Simulation summary

Crystal, Space group, System, Theory, Volume [Å³ per atom], lab value
LuLi2SbS4, "C2, no. 5", -, HSE, 20.2, -
AlCo2Ag, P4/mmm, -, GGA-PBE, 13.3, -
TlNa3F6, "R3, no. 146", -, r²SCAN, 14.3, -
fcc La, Fm-3m, -, vdW-DF2, 40.5, volume 37.13 Å³/atom (diffraction)
rock-salt TiC, "Fm-3m, no. 225", -, GGA-PBEsol, 9.9, volume 10.13 Å³/atom (diffraction)
Mo3VC2, "Pc, no. 7", (001) in-plane biaxial strain of -1%, PET-OMAD-S (machine-learned potential), 11.7, -
Ga3InTeSe3, "R3m, no. 160", -, r2SCAN+rVV10, 27.2, -
Sc3MnCo2C3, Cccm, -, r²SCAN, 13.4, -
Be4SrBaP4, "Cmmm, no. 65", -, r²SCAN, 17.5, -
FeCo2Li3O6, "C2/m, no. 12", -, r2SCAN+U, 8.1, -
rock-salt TaC, Fm-3m, -, DFT-LDA, 10.7, volume 11.04 Å³/atom (diffraction)
ThFe5, P6/mmm, -, r²SCAN, 15.3, volume 15.34 Å³/atom (diffraction)
Pb6BaK, "P-6m2, no. 187", -, r2SCAN+rVV10, 33.3, -
B1 KBr, -, -, PET-OMAD-S (machine-learned potential), 35.1, volume 35.69 Å³/atom (diffraction)
Al2Re, "P63/mmc, no. 194", -, GGA-PBEsol, 16.1, -
GaAl2P3, I-4m2, +0.8% uniaxial strain along [001], PET-OMat-S (machine-learned potential), 20.9, -
MgSiH6, "R-3, no. 148", -, r²SCAN, 8.5, -
MgCu3S8, "C2/m, no. 12", -, r²SCAN, 17.1, -
Tc2CoCdO6, "R3, no. 146", -, r2SCAN+U, 11.2, -
TaInSe2, "P-6m2, no. 187", -, r2SCAN+rVV10, 22.4, -
CaCN2, "R-3m, no. 166", -, r²SCAN, 14.5, volume 14.54 Å³/atom (diffraction)
LiAg2, I4/mmm, -, r²SCAN, 16.4, -
WMo2O9, "P-3m1, no. 164", under 5 GPa pressure, GGA-PBEsol, 13.4, -
cubic BaFeO3, Pm-3m, spins alternating (001) planes, GGA-PBEsol, 11.9, "BaFeO3 (R3m): volume 13.08 Å³/atom (293 K, diffraction)"